Calculated properties

At the r²SCAN level, antiperovskite Ca3SnO in Pm-3m shows a volume at 300 K of 22.71 Å³/atom, a density at 300 K of 3.73 g/cm³, a static bulk modulus of 60 GPa, a bulk modulus at 0 K of 59 GPa, a bulk modulus at 300 K of 57 GPa and a heat capacity at constant pressure at 300 K of 117.5 J/(mol K). As measured, it has a volume of 22.59 Å³/atom (diffraction).
At the r²SCAN level, potassium tetrahydrogallate (KGaH4) in #62 shows an isochoric heat capacity (50 K) of 31.8 J/(mol K), an isochoric heat capacity (100 K) of 49.8 J/(mol K), an isochoric heat capacity (200 K) of 69.6 J/(mol K), an isochoric heat capacity (298 K) of 84.0 J/(mol K), an isochoric heat capacity (600 K) of 112.8 J/(mol K) and an isochoric heat capacity (1000 K) of 130.8 J/(mol K).
At the PBEsol+DMFT level, VMn2Si in #123 shows an electronic heat capacity coefficient γ of 13.904 mJ/(mol K²).
At the r²SCAN level, WC-type hafnium monosulfide (HfS) shows an energy above hull of 0.0 meV/atom, a cohesive energy of 6.35 eV/atom, a states at Fermi level of 0.06 per eV per atom, an unenhanced Sommerfeld coefficient of 0.26 mJ/(mol K²), a density of 10.21 g/cm³ and a formation energy with spin-orbit coupling of -1.687 eV/atom.